Simulation summary

HSE06 run on rhombohedral Rb2Mg3HgF12 (#166) finished: calculated Eg^dir = 1.69 eV, calculated band gap in the presence of spin-orbit coupling = 1.68 eV
HSE06 run on monoclinic Sn2(PO4)2(SO4) (#9) finished: calculated Eg^dir = 5.29 eV, calculated band gap in the presence of spin-orbit coupling = 5.29 eV, calculated Eg^dir (with SOC) = 5.29 eV
r2SCAN+rVV10 run on triclinic Tl2HCl3 (#2) finished: calculated Eg^dir = 3.80 eV, calculated band gap in the presence of spin-orbit coupling = 3.45 eV
r2SCAN+D3 run on sphene (calcium titanium silicate) (#15) finished: calculated Eg^dir = 3.60 eV
r2SCAN run on monoclinic BaS3O9 (#4) finished: calculated Eg^dir = 3.44 eV
HSE06 run on K2BaNpF8 (I-4m2) finished: calculated Eg^dir = 4.15 eV
r2SCAN+rVV10 run on tetragonal Rb2SeI4 (#139) finished: calculated Eg^dir = 1.71 eV, calculated band gap in the presence of spin-orbit coupling = 1.60 eV
HSE06 run on triclinic C5H14Cl2N2O3Pt (#2) finished: calculated Eg^dir = 4.07 eV, calculated band gap in the presence of spin-orbit coupling = 3.82 eV, calculated Eg^dir (with SOC) = 3.87 eV
HSE06 run on YW2MoO8 (P2/c) finished: calculated Eg^dir = 1.55 eV
HSE06 run on Ba5Mo2N7 (P-1) finished: calculated Eg^dir = 1.68 eV, calculated band gap in the presence of spin-orbit coupling = 1.68 eV
HSE06 run on NbMoSe4 (P-6m2) finished: calculated Eg^dir = 0.18 eV
HSE06 run on monoclinic CuAl2Te3I (#8) finished: calculated Eg^dir = 2.04 eV, calculated band gap in the presence of spin-orbit coupling = 1.92 eV, calculated Eg^dir (with SOC) = 1.96 eV
HSE06+D3 run on chalcopyrite CdSnP2 (I-42d) finished: calculated Eg^dir = 1.38 eV, mass per unit volume = 4.97 g/cm³, energy relative to competing phases = -31 meV/atom [expt.: band gap 1.17 eV (chalcopyrite, 298 K, direct), density 4.85 g/cm³ (chalcopyrite, 298 K, X-ray)]
HSE06 run on orthorhombic SrPaS3 (#62) finished: calculated Eg^dir = 1.75 eV
HSE06 run on tetragonal PdIrO4 (#109) finished: calculated Eg^dir = 0.44 eV
HSE06 run on trigonal Ca2SeBr2 (#164) finished: calculated Eg^dir = 4.90 eV, calculated band gap in the presence of spin-orbit coupling = 4.10 eV, calculated Eg^dir (with SOC) = 4.85 eV
HSE06 run on monoclinic LaMoBO6 (#4) finished: calculated Eg^dir = 5.36 eV, calculated band gap in the presence of spin-orbit coupling = 5.10 eV
HSE06 run on GaAl2N3 (Cc) finished: calculated Eg^dir = 4.64 eV, calculated band gap in the presence of spin-orbit coupling = 4.55 eV [expt.: GaAl2N3 (alloy, P63mc): band gap 4.87 eV (film, optical transmittance and reflectance)]
HSE06 run on trigonal Th2PuO6 (#164) finished: calculated Eg^dir = 3.25 eV
r2SCAN run on monoclinic ZnTeO3 (zinc tellurite) (#14) finished: calculated Eg^dir = 2.92 eV, calculated band gap in the presence of spin-orbit coupling = 2.90 eV
HSE06 run on rhombohedral KNa2RuCl6 (#146) finished: calculated Eg^dir = 2.19 eV
HSE06 run on AgAl11O17 (Cmcm) finished: calculated Eg^dir = 5.06 eV, calculated band gap in the presence of spin-orbit coupling = 4.93 eV
HSE06 run on monoclinic SbAsS3 (#4) finished: calculated Eg^dir = 2.29 eV, calculated band gap in the presence of spin-orbit coupling = 2.28 eV [expt.: SbAsS3 (amorphous): optical gap 1.93 eV (film, 298 K, indirect allowed Tauc fit, as-prepared, optical transmission)]
HSE06 run on monoclinic C6H16Br4Cu2N2 (#14) finished: calculated Eg^dir = 4.00 eV, calculated band gap in the presence of spin-orbit coupling = 3.98 eV
HSE06 run on Ba2TiO4 (P21/c) finished: calculated Eg^dir = 5.88 eV, calculated band gap in the presence of spin-orbit coupling = 5.76 eV, mass per unit volume = 5.15 g/cm³, energy relative to competing phases = -41 meV/atom [expt.: density 5.3 g/cm³ (pycnometric)]
HSE06 run on Gd3Al5O12 (Ia-3d) finished: calculated Eg^dir = 5.99 eV, calculated band gap in the presence of spin-orbit coupling = 5.97 eV [expt.: optical gap 5.87 eV (garnet, UV/vis absorption)]
r2SCAN run on monoclinic BiAu3O6 (#12) finished: calculated Eg^dir = 0.90 eV, calculated band gap in the presence of spin-orbit coupling = 0.41 eV
r2SCAN run on rhombohedral Ba2Sr3O5 (#166) finished: calculated Eg^dir = 3.11 eV
HSE06 run on BaMo2H8 (Cm) finished: calculated Eg^dir = 0.40 eV, calculated band gap in the presence of spin-orbit coupling = 0.33 eV, calculated Eg^dir (with SOC) = 0.40 eV
r2SCAN+rVV10 run on Lu4Po3S4 (C2/m) finished: calculated Eg^dir = 1.10 eV, calculated band gap in the presence of spin-orbit coupling = 0.85 eV
HSE06 run on AgCrHfS4 (Cm) finished: calculated Eg^dir = 1.87 eV, calculated band gap in the presence of spin-orbit coupling = 1.74 eV
GW (G0W0 from r2SCAN) run on hexagonal Mo2SeS3 (#187) finished: calculated Eg^dir = 1.32 eV, renormalisation factor Z at the valence-band maximum = 0.75, renormalisation factor Z at the conduction-band minimum = 0.74, calculated band gap in the presence of spin-orbit coupling = 1.22 eV, calculated Eg^dir (with SOC) = 1.22 eV [expt.: Mo2SeS3 (alloy, P63/mmc): optical gap 1.79 eV (1 layer, photoluminescence)]